Calculated properties

Experiment gives Cu2O (Pn-3m) at ambient pressure a volume of 12.96 Å³/atom (diffraction). With rigid-ion Morse (force field), we obtain for Cu2O (Pn-3m) (at 12 GPa) a volume of 12.0 Å³/atom. Experimentally, NbSe2Br2 (C2/m) has a volume of 25.58 Å³/atom (293 K, diffraction). Calculations on NbSe2Br2 (C2/m) with rev-vdW-DF2 yield a volume of 25.7 Å³/atom. As measured, SiC (P63mc) has a volume of 10.34 Å³/atom (diffraction). With PET-MAD-S 1.6 (machine-learned potential), we obtain for wurtzite silicon carbide a volume of 10.4 Å³/atom. With PBE0, we obtain for La6MgZr6F44 (F-43m) a volume of 19.9 Å³/atom.